Formula; Symmetry; Case; Theory; Calculated band gap [eV]; measured
K2MoCl6 (potassium hexachloromolybdate(IV)); C2/m; -; HSE; 1.45; -
Co4AgCu; Amm2; -; vdW-DF-C09; 0.00; -
AlBC; P-6m2; -; HSE; 0.00; -
rock-salt strontia; -; -; r²SCAN; 3.80; band gap 5.7 eV
sodium silver germanide Na3AgGe; Cmcm; -; r²SCAN; 0.00; -
α-strontium metatantalate; -; at the r²SCAN equilibrium geometry; G₀W₀@r2SCAN; 5.30; band gap 4.4 eV (powder, diffuse-reflection absorption spectroscopy)
TaAu2Cu; -; (110) film, about 8 Å thick, with Ag for the outermost Au; HSE; 0.00; -
Ti3S4Se2; P3m1; -; rev-vdW-DF2; 0.00; -
ordered ZnSe0.8S0.2; R3m; -; GW (G₀W₀@HSE06); 3.00; ZnSe0.8S0.2 (P63mc): band gap 2.84 eV (nanostructure, UV-vis absorption edge)
dittmarite-type KMgPO4·H2O; -; -; HSE; 7.09; -
In3As2Sb; Immm; +1% biaxial strain in the (001) plane; r2SCAN+SOC; 0.00; -
Al2Ca4Sb2Se3; P63/mmc; -; HSE; 1.29; -
calcium lead telluride CaPb2Te3; P-3m1; (11-20)-oriented surface, slab thickness = 11.3 Å; HISS; 1.39; -
ScHfZn2; -; (110) film, about 9 Å thick, with Y for the outermost Hf; GGA-PBEsol; 0.00; -
Li2TeO4 (lithium tellurate); P4122; -; DD-PBE0; 5.30; -
KMn2Cl6; C2/m; -; r2SCAN+U+rVV10; 0.21; -
Ni4CuPbCa9LiSi8O32; P1; -; HSE; 1.25; -
TlEuPS4; Pnma; -; HSE; 1.61; -
actinium scandium uranium oxide AcScUO6; P-31c; -; r²SCAN; 2.38; -
W2O2Te3Se4Cl8; Cc; -; HSE; 1.34; -
GeVTe4; Cmc21; -; r2SCAN+rVV10; 0.50; -
barium tin vanadium oxide BaSnV2O8; C2/m; -; r²SCAN; 3.67; -
ordered Cd0.75Mg0.125Zn0.125S0.75Se0.25; Fmm2; (010)-plane biaxial strain: +2.4%; HSE; 1.90; -
ordered AuIn0.5Al0.5Te2; I-4; -; r²SCAN; 0.17; -